Simulation summary

Compound & Space group & experiment & Functional & C$_{v}$(50 K) [J/(mol K)] & C$_{v}$(100 K) [J/(mol K)] & C$_{v}$(200 K) [J/(mol K)] & C$_{v}$(298 K) [J/(mol K)] & C$_{v}$(600 K) [J/(mol K)] & C$_{v}$(1000 K) [J/(mol K)] \\
\hline
Bi2FeInO6 & R3 & - & r2SCAN+U & 45 & 100 & 174 & 207 & 237 & 245 \\
Lu$_{6}$WO$_{12}$ & R-3 & - & r2SCAN & 76 & 171 & 304 & 372 & 443 & 462 \\
Ti$_{2}$Pt$_{2}$AlSb & I-42d & - & r2SCAN & 33.6 & 82.8 & 124.8 & 137.4 & 146.4 & 148.8 \\
aluminogermanate sodalite Na$_{4}$Al$_{3}$Ge$_{3}$O$_{12}$Cl & - & - & r2SCAN & 76 & 193 & 338 & 419 & 520 & 552 \\
AgGa5S8 & P-42m & - & r2SCAN & 85 & 175 & 276 & 312 & 339 & 346 \\
C$_{4}$H$_{4}$BrN$_{2}$NaO$_{3}$ & C2/c & - & r2SCAN+rVV10 & 50 & 93 & 142 & 180 & 260 & 310 \\
Sr$_{2}$Hf$_{3}$S$_{8}$ & C2/m & - & r2SCAN+rVV10 & 87 & 182 & 270 & 298 & 317 & 321 \\
MgGa$_{2}$SnAs$_{4}$ & I-42m & - & r2SCAN+rVV10 & 58.4 & 119.2 & 170.4 & 185.6 & 196.0 & 198.4 \\
Ag$_{3}$CrO$_{4}$F & P-43m & - & r2SCAN & 78.3 & 125.1 & 166.5 & 186.3 & 210.6 & 218.7 \\
Zr$_{2}$TiNi$_{4}$Sb$_{4}$ & I-42m & - & r2SCAN & 62 & 163 & 236 & 256 & 270 & 273 \\
RbEuSiS$_{4}$ & P2$_{1}$2$_{1}$2$_{1}$ & - & r2SCAN+rVV10 & 54.6 & 100.1 & 140.0 & 156.1 & 169.4 & 172.9 \\
cubic SrF$_{2}$ & - & heat capacity = 69.99 J/(mol K) (298.15 K, evaluated compilation) & r2SCAN & 12.0 & 36.6 & 60.6 & 67.8 & 72.9 & 74.1 \\